First-principles data

Zr5GeSb3 (P63/mcm) by r²SCAN → electrical resistivity along the a axis at room temperature 74 uOhm cm, electrical resistivity along the c axis at room temperature 40 uOhm cm
AsCuHfSi (P4/nmm) by PBEsol + SOC → electrical resistivity along the a axis at room temperature 14 uOhm cm, electrical resistivity along the c axis at room temperature 52 uOhm cm
Ge<sub>4</sub>La<sub>2</sub>RhRu<sub>3</sub> (P-4m2) by r²SCAN → electrical resistivity along the a axis at room temperature 38 uOhm cm, electrical resistivity along the c axis at room temperature 15 uOhm cm
α-Ti (P63/mmc) by r²SCAN → electrical resistivity along the a axis at room temperature 48 uOhm cm, electrical resistivity along the c axis at room temperature 46 uOhm cm; vs measured: resistivity 45.35 μΩ cm (single crystal, in the basal plane, 273 K), resistivity 48 μΩ cm (single crystal, along c, 273 K)
LaSn2 (Cmmm) by r²SCAN → electrical resistivity along the a axis at room temperature 29 uOhm cm, electrical resistivity along the b axis at room temperature 56 uOhm cm, electrical resistivity along the c axis at room temperature 38 uOhm cm
RhSi<sub>2</sub>V<sub>5</sub> (P-4m2) by r²SCAN → electrical resistivity along the a axis at room temperature 43 uOhm cm, electrical resistivity along the c axis at room temperature 40 uOhm cm
YV6Ge6 (P6/mmm) by r²SCAN → electrical resistivity along the a axis at room temperature 26 uOhm cm, electrical resistivity along the c axis at room temperature 100 uOhm cm
AlLuSi (Cmcm) by r²SCAN → electrical resistivity along the a axis at room temperature 10 uOhm cm, electrical resistivity along the b axis at room temperature 26 uOhm cm, electrical resistivity along the c axis at room temperature 14 uOhm cm
ScNiGe (Pnma) by r²SCAN → electrical resistivity along the a axis at room temperature 42 uOhm cm, electrical resistivity along the b axis at room temperature 21 uOhm cm, electrical resistivity along the c axis at room temperature 51 uOhm cm
LaLiSn<sub>2</sub> (Cmcm) by PBEsol + SOC → electrical resistivity along the a axis at room temperature 38 uOhm cm, electrical resistivity along the b axis at room temperature 140 uOhm cm, electrical resistivity along the c axis at room temperature 37 uOhm cm
In<sub>4</sub>NiSr (Cmcm) by r²SCAN → electrical resistivity along the a axis at room temperature 11 uOhm cm, electrical resistivity along the b axis at room temperature 27 uOhm cm, electrical resistivity along the c axis at room temperature 20 uOhm cm
cubic CrO<sub>3</sub>Sr by GGA-PBEsol → electrical resistivity along the a axis at room temperature 15 uOhm cm, electrical resistivity along the b axis at room temperature 78 uOhm cm, electrical resistivity along the c axis at room temperature 78 uOhm cm; vs measured: resistivity 400 μΩ cm (cubic perovskite, 298 K, printed as conductivity)